Computed values

r2SCAN run on orthorhombic Y2TiO5, 300 K finished: a-axis lattice thermal conductivity = 6.3 W/mK, lattice thermal conductivity along [010] = 11 W/mK, c-axis lattice thermal conductivity = 6.7 W/mK
HSE06 run on NaPrSe2 (space group R-3m) finished: magnetic moment = 0.5 μB/atom
r2SCAN+rVV10 run on MnZrSe4 (space group P2/m) finished: largest sphere-integrated spin magnetic moment = 3.28 μB
r2SCAN+rVV10 run on TiAl(101)/Ga-terminated Ti2GaC(0001) finished: work of separation (WoS) = 3.29 J m⁻², min(W_sep, 2γ_metal) = 3.29 J m⁻², equilibrium wetting angle θ_eq = 53 degrees, interlayer distance at the interface = 2.26 Å
r2SCAN run on Ca2BN2F (space group Pnma), (001) surface, ending in Ca over N, from the bulk band edges finished: surface IP = 5.1 eV
WC run on MoNi2Cu (space group P4/mmm), on the lattice of MoPt2Cu finished: density of electronic states g(E) within roughly 0.2 eV on either side of the Fermi level = 0.802 states/eV per atom
r2SCAN run on rock-salt lithium bromide (space group Fm-3m, no. 225) (remark: without LO-TO splitting) finished: highest Γ-point phonon frequency = 158 1/cm; vs experimental value: LiBr (Fm-3m): highest zone-centre phonon 170 cm⁻¹ (film, far-infrared transmission)
r2SCAN with HSE06 band edges run on Cd2SeTe(001) covered by Sr (remark: this method failed a lab check: a barrier's change between two contacts on one III–V crystal; this method failed a lab check: a barrier's change between two nitrides or other such compounds on Si or Ge) finished: φ_Bn = -0.0897 eV, φ_Bp = 1.19 eV
r2SCAN run on LaAu2AlGe (space group P4/nmm) finished: abs. cross section per particle volume (small sphere in water, 400–700 nm) = 17 μm²/μm³, abs. cross section per particle volume (small sphere in water, 700–1350 nm) = 7.5 μm²/μm³
r2SCAN run on La2PtSi (space group P21/m, no. 11) finished: interband ε_2 at 3 eV = 9.7, interband ε_2 at 5 eV = 9.6
r2SCAN+U shifted to the HSE06 gap run on LaCrGeO5 (space group Pbam, no. 55) finished: direct absorption onset at α = 1 μm⁻¹ = 4.83 eV, calculated onset–gap separation (E_onset − E_gap) = 0.58 eV, direct absorption onset at α = 10 μm⁻¹ = 5.37 eV, direct absorption coefficient at 589 nm = 0.00 per μm, photovoltaic efficiency limit of a 0.5 μm film from direct optical transitions = 0.0 %
r2SCAN run on FeB4 (space group Immm) finished: elastic tensor component C44 = 157 GPa, elastic tensor component C55 = 221 GPa, elastic tensor component C66 = 204 GPa
r2SCAN+rVV10 run on Cu2GaAlTe4 (space group I-4, no. 82) finished: energy above the convex hull = 1 meV/atom, atomisation energy per atom = 3.49 eV atom⁻¹, volumetric mass density = 5.65 g/cm3, heat of formation with spin-orbit effects included = -0.349 eV atom⁻¹
r2SCAN run on Pt3Bi2S2 (space group I213) finished: volumetric mass density = 11.56 g/cm3, E_hull (compound itself excluded from the hull) = 51 meV/atom, atomisation energy per atom = 4.31 eV atom⁻¹, N(E_F) = 0.19 per eV per atom
r2SCAN run on Sc5Rh2Ga5 (space group Immm, no. 71) finished: optical reflectivity R at 450 nm = 51 %, optical reflectivity R at 550 nm = 51 %, optical reflectivity R at 633 nm = 50 %, optical reflectivity R at 650 nm = 50 %
r2SCAN run on Lu15YO24 (space group C2, no. 5) finished: hole effective mass at 5° from the a axis = 3.4 mₑ, hole mass 5° off the ab-plane normal = 4.2 mₑ, hole mass along the b-axis = 4.4 mₑ
r2SCAN run on ScHfRhPt (space group F-43m, no. 216) finished: unscreened free-carrier plasma energy ħω_p = 6.65 eV, lowest plasmon excitation energy = 2.33 eV, width of the transparency window above the plasmon = 0.00 eV, localized surface plasmon resonance quality factor −ε_1/ε_2 at 633 nm = 1.3, α_s (opaque sample) = 37 %, visible light transmission (VLT) through a 10 nm film = 63 %
r2SCAN+U+rVV10 run on TiBr2F (space group Immm, no. 71) finished: energy above the convex hull = 0.0 meV/atom, volumetric mass density = 4.06 g/cm3
HSE06+D3 run on SmRhS3 (space group Pnma) finished: volumetric mass density = 6.60 g/cm3, E_hull (compound itself excluded from the hull) = -13 meV/atom
r2SCAN with HSE06 band edges run on SrWON2 (space group P1), W vacancy, site 1a at 0.64 0.62 0.11 (remark: further charges may be stable) finished: ZPL position for hole capture by a center of charge -2 = 1.08 eV, Franck–Condon relaxation energy on hole trapping by the -2 charge state = 0.29 eV, mean energy of the phonons coupled to hole capture by a centre of charge -2 = 58 meV, vertical emission energy for radiative hole capture by the -2 state = 0.79 eV
r2SCAN+rVV10 run on Sb4Se3 (space group R-3m) (remark: may be too low, without LO-TO splitting) finished: phonon cutoff frequency = 199 1/cm
r2SCAN with HSE06 band edges run on osmium sesquisilicide (Os2Si3) (space group Pbcn, no. 60), V_Si, 8d site (0.07, 0.2, 0.94), growth conditions most favorable to the defect finished: E_form (E_F at midgap) = 2.67 eV
GFN1-xTB (tight binding) run on InGa2Al2As5 (space group I-4m2, no. 119), uniaxial strain ∥ [110]: -3% finished: minimum optical phonon frequency ω_min at the Γ point (imaginary modes negative) = 24.04 1/cm
HSE06 run on Sr4ThN4 (space group C2/m, no. 12) finished: calculated energy band gap = 0.4 eV